compound  symmetry  system  experimental value  functional  remark  result
tetragonal VO2 (vanadium dioxide)  I4/m  -  -  r2SCAN+U  -  maximum local magnetic moment 0.74 μ_B; μ0M 0.00 T; magnetic energy difference ΔE = E_other − EFM (lowest-energy other order) -16 meV per magnetic atom
tetragonal Sn2PbS3  I4/mmm  on the lattice of Sn2HgS3  -  rVV10  -  second-order elastic constant C44 16.22 GPa; νH 0.305
monoclinic ordered BeGeAs1.5P0.5  C2  positive charge carriers (holes)  -  r2SCAN + SOC  The undoped crystal's own electrons and holes change the coefficient by 10 μV/K or more up to 10¹⁸ per cm³ at 900 K, and the second set's often at heavier doping and lower temperature too. Those values hang on the gap, and on giving electrons and holes the same relaxation time. r2SCAN usually makes a gap too narrow. HSE06 gives these bands a gap of 1.24 eV  thermoelectric power at room temperature and a carrier density of 1e+18 cm⁻³ 399 μV K⁻¹; thermoelectric power at room temperature and a carrier density of 1e+19 cm⁻³ 225 μV K⁻¹; thermoelectric power at room temperature and a carrier density of 1e+20 cm⁻³ 101 μV K⁻¹; thermoelectric power at room temperature and a carrier density of 1e+21 cm⁻³ 36 μV K⁻¹
rhombohedral barium titanate  -  neutral point defect V(Ba), Ba-rich  -  r2SCAN  -  formation energy before geometry optimization 10.64 eV; ΔM_net 0.0 μ_B
Y2Pt2O7  Fd-3m  -  -  HSE06  -  computed lowest direct bandgap 3.61 eV
tetragonal BaO2  I4/mmm  -  volume 16.33 Å³/atom (diffraction)  r2SCAN  -  mean atomic volume 17 Å3/atom
delafossite CuAlO2  R-3m  interstitial O  -  r2SCAN with HSE06 band edges  -  unpaired electron count at charge +1 1; unpaired electron count at charge 0 2; unpaired electron count at charge -1 1; unpaired electron count at charge -2 0.00
arsenene on SnSb2Te4  -  -  -  r2SCAN+rVV10 with HSE06 band edges  -  conduction band discontinuity ΔEc (positive if higher in arsenene) 0.859 eV